Laboratory data

| compound | conventional cell volume [Å³], measured |
|---|---|
| BaHfN2 (P4/nmm, 8 atoms per cell, powder, diffraction) | 142.8 |